Computed values

compound; space group; system; experimental value; theory; average volume per atom [Å³/atom]
Th2Bi; P4/nmm; -; -; r²SCAN+rVV10; 32
Ba5Ca; P63/mmc; -; -; r2SCAN; 64
BF3; P212121; -; BF3 (P-1): volume = 14.54 Å³/atom (diffraction); r²SCAN+D4; 13
DyAuAl; Pnma; -; -; r2SCAN; 21
InGaNAs; P3m1; -; -; PBEsol; 19
LaFe2AsF4; C2; -; -; r²SCAN+U; 19
fcc Zr; -; -; Zr (Im-3m): volume = 23.72 Å³/atom (diffraction); MACE-MPA-0 (machine-learned potential); 23
La4O5Cl2; R-3m; -; -; r²SCAN+D4; 20
CsZnP; P63/mmc; -; -; r²SCAN+rVV10; 28
NaTaO2; P63/mmc; -; -; r2SCAN; 11
BaSnSb2; I-42d; -; -; PBE; 39
Mg2SiO4; Fd-3m; -0.8% biaxial strain in the (001) plane; unstrained Mg2SiO4 (Fd-3m): volume = 9.36 Å³/atom (diffraction); rigid-ion Morse (force field); 10
zinc blende CdTe; -; +2% equibiaxial strain in (001); unstrained CdTe (F-43m): volume = 34.01 Å³/atom (diffraction); SCAN; 35
WHfC2; P-6m2; -; -; PET-MAD-S 1.6 (machine-learned potential); 13
PbGaGeH; P3m1; -; -; PBEsol; 18
Gd2Y3P4; P-3m1; -; -; r²SCAN+rVV10; 24